crystal, space group, system, method, result, measured
cubic H4 Mg1 Rh3, No. 221, -, r2SCAN+rVV10, volume 8.1 Å³/atom, -
monoclinic Cl2 Hg1 O2 Pb2(001), No. 12, -, r2SCAN+rVV10, surface energy γ 0.24 J/m^2, -
tetragonal Ba4 Bi1 S5, No. 87, -, r2SCAN+rVV10, maximum on-site magnetic moment 0.07 μB; net magnetization 0.01 T; magnitude of the spin polarization at the Fermi level 7 %, -
orthorhombic Bi1 Rh1 Sm1, No. 62, -, GGA-PBE, volume 23.6 Å³/atom, -
tetragonal Cl4 Cs2 Sn1, No. 139, -, HSE, calculated band gap 1.97 eV, -
orthorhombic Si3 Th1 Y2, No. 63, -, r²SCAN, net magnetization 0.00 μ_B/atom, -
rhombohedral Gd1 Li1 O2, No. 166, face: (0 0 1), "a learned potential, on slabs that it relaxed and DFT didn't", "area-weighted surface energy of the Wulff shape (MLIP-relaxed slabs, no DFT relaxation) 0.93 J/m^2; Wulff area fraction of the main facet family from slabs relaxed with a machine-learning potential but not with DFT 43 %; equilibrium morphology flatness from MLFF-optimised slabs without DFT re-optimisation 1; elongation of the Wulff polyhedron based on surface slabs relaxed by a machine-learned force field instead of DFT 1.03; sphericity Ψ of the Wulff construction from slabs optimized with a machine-learned interatomic potential and not with DFT 0.91; area fraction of {001} facets in the Wulff shape (MLIP-relaxed slabs, no DFT relaxation) 21 %", -
orthorhombic lithium metaborate, No. 29, -, r²SCAN, ρ 2.89 g/cm³; cohesive energy 5.92 eV atom⁻¹, LiBO2 (P21/c): density = 2.18 g/cm³
monoclinic F7 Fe1 Mn1 Na1, No. 15, -, r2SCAN+U, ρ 3.06 g/cm³, -
tetragonal La1 O4 Rb1 Ti1, No. 129, -, HSE, volume 14.8 Å³/atom, -
tetragonal C1 Ni1 Sc1, No. 131, -, r²SCAN, ρ 4.93 g/cm³; energy relative to competing phases 37 meV per atom; cohesive energy 5.90 eV atom⁻¹; N(EF) 0.40 per eV per atom, -
orthorhombic cesium ditungstate, No. 64, -, r²SCAN, calculated band gap 4.35 eV, -
AlRhSb2O8, Imm2, -, "a learned potential, quasi-harmonic to first order, on a structure that the potential relaxed and DFT didn't", "mean linear thermal expansivity at 300 K calculated with a machine-learned force field (MLFF) 3.5 ppm/°C; MLIP-predicted mean CLTE, 300 K to 1000 K 5.1 ppm/°C; average Grüneisen parameter at 300 K from a machine-learning potential 0.90; thermal pressure coefficient at 300 K from a machine-learning potential 2.40 MPa/K; αa(300 K) from a machine-learned interatomic potential 3.9 ppm/°C; b-axis CTE at 300 K (ML potential) 3.6 ppm/°C", -
tetragonal Lu1 S4 V1, No. 141, -, GGA-PBEsol, lowest ω_opt(Γ) (< 0 if imaginary) -47.15 cm⁻¹, -
TaN, P63mc, -, GGA-PBEsol, volume 12.8 Å³/atom, TaN (P6/mmm): volume = 11.31 Å³/atom (diffraction)
tetragonal B2 Fe1 H1 V2, No. 127, -, r²SCAN, volume 8.1 Å³/atom, -